DFT results

Task: estimate the r2SCAN meta-GGA result for Hf₂Mo in I4/mmm, #139.
Answer: net magnetic moment 0.19 μB per atom

Q: What does r2SCAN meta-GGA give for LiAgGeF₆ in P3̄1c, #163?
A: The electron mass (in the ab plane) is 0.61 m_e and the electron mass (along c) is 0.55 m_e.

Task: estimate the r2SCAN+rVV10 result for NaLaSe₂ in R3̄m, #166.
Answer: elastic constant (C11) 84.1 GPa, elastic constant (C12) 25.3 GPa, elastic constant (C13) 22.5 GPa, elastic constant (C33) 48.5 GPa, elastic constant (C44) 21.6 GPa and elastic constant (C14) 3.7 GPa

Q: What does r2SCAN shifted to the HSE06 gap give for SrMg₂TcN₄ in Pmn2₁, #31?
A: The calculated onset above band gap is 0.02 eV, the onset of direct absorption at 10 per μm is 1.51 eV, the direct absorption at 589 nm is 14 per μm and the efficiency of an ideal solar cell 0.5 μm thick by direct absorption is 30.9 %.

Task: estimate the DFT-LDA result for HfAuCu₄ in F4̄3m, #216.
Answer: calculated band gap 0.00 eV

Task: estimate the r2SCAN meta-GGA result for Gd₃Zn₁₁ in Immm, #71.
Answer: magnetisation 1.07 T and spin polarisation at Fermi level -11 %

Q: What does r2SCAN meta-GGA give for Sr₂Ir₃Sn in R3̄m, #166 (remark: metallic, and in good metals electrons carry most of the heat)?
A: The bulk over shear modulus is 2.56, the longitudinal sound speed is 4.05 km/s, the transverse sound speed is 2.05 km/s, the mean sound speed is 2.30 km/s, the Debye temperature is 250 K and the minimum lattice thermal conductivity is 0.61 W/(m K).

Q: What does DFT (PBEsol) give for Pb₂CdZnSe₄ in Pm, #6?
A: The volume is 30.4 Å³ per atom.

Task: estimate the r2SCAN+D3(BJ) result for C5H6N2O5 in P-1.
Answer: lattice constant a 5.803 Å, lattice constant b 6.638 Å, lattice constant c 9.409 Å, density 1.792 g/cm³, mean distance to the nearest neighbour 1.112 Å and shortest distance from C to its first shell of neighbours 1.078 Å
When it is measured, a = 5.899, b = 6.929, c = 9.592 Å (single crystal, 298 K, single-crystal X-ray diffraction, on the paper's own axes).

Task: estimate the DFT (PBEsol) result for CeCo2Ge2 in I4/mmm (remark: doubtful).
Answer: net magnetic moment 0.09 μB per atom

Q: What does r2SCAN+rVV10 give for amorphous Ge42Sb24Se23Te11 (remark: a learned potential made the glass)?
A: The harmonic heat capacity (500 K) is 0.267 J/(g K) and the harmonic heat capacity (600 K) is 0.268 J/(g K).

Q: What does r2SCAN+SOC give for V6CrFe in C2/m?
A: The orbital moments (spins along b, Cr) is -0.019 μB.

Q: What does HSE06 hybrid DFT give for Rb₂Cu₂TiS₄ in P4₂/mcm, #132 (+0.5% biaxial strain parallel to (001))?
A: The calculated band gap is 2.70 eV.
In experiments on unstrained Rb2Cu2TiS4 (P42/mcm), the band gap is 2.19 eV (optical absorption).

Q: What does r2SCAN+D3(BJ) give for TiMoS4 in R3m (-0.8% uniaxial strain along [1-100])?
A: The lowest optical phonon at the zone centre (negative if imaginary) is 32.87 cm⁻¹.

Q: What does r2SCAN meta-GGA give for NbSi2N4 in R3m (remark: the magnetic order is undecided)?
A: The net magnetic moment is 0.14 μB per atom.

Q: What does r2SCAN meta-GGA give for Sc₄RuZn₃ in P4/mmm, #123?
A: The reflectance (450 nm) is 46 %, the reflectance (550 nm) is 45 %, the reflectance (633 nm) is 49 % and the reflectance (650 nm) is 50 %.

Q: What does r2SCAN+rVV10 give for Fm-3m Th(111) on P-3m1 HfS2(0001) (remark: this method failed a lab check: work of separation)?
A: The work of separation is 2.00 J/m².

Task: estimate the r2SCAN meta-GGA result for orthorhombic BeSiN₂.
Answer: elastic constant (C44) 168 GPa, elastic constant (C55) 160 GPa and elastic constant (C66) 196 GPa

Q: What does r2SCAN+rVV10 with HSE06 band edges give for the MoTe₂ monolayer/Mo(111) interface (remark: this method failed a lab check: a barrier's change between two contacts, against spectra)?
A: The electron barrier is 0.605 eV and the hole barrier is 0.771 eV.

Q: What does a photodiode's simulation (drift-diffusion, with HSE06's gap and AMSET on r2SCAN's bands) give for orthorhombic LaYO₃?
A: The quantum efficiency at 193 nm is 87 %.

Task: estimate the r2SCAN+U, with HSE06's ε∞ result for Mg2MnWO6 in R3.
Answer: static dielectric constant 16.3

Q: What does r2SCAN meta-GGA give for Ni₅CoS₄ in C2, #5 (spin-orbit: if heavy)?
A: The resistivity at 300 K of a square wire 8 nm wide in r2SCAN, with any correction for spin-orbit coupling is 45.3 μΩ cm.

Task: estimate the HSE06+SOC result for free holes in Ba₂TiSe₂S₂ in I4/mmm, #139.
Answer: highest power factor over relaxation time (with a coefficient of at least 100 microvolt per K, 300 K) 4.4 ×10¹⁰ W/(m K² s)

Task: estimate the r2SCAN meta-GGA result for SrCa2Pd8Pt in R-3m.
Answer: formation energy -0.62 eV per atom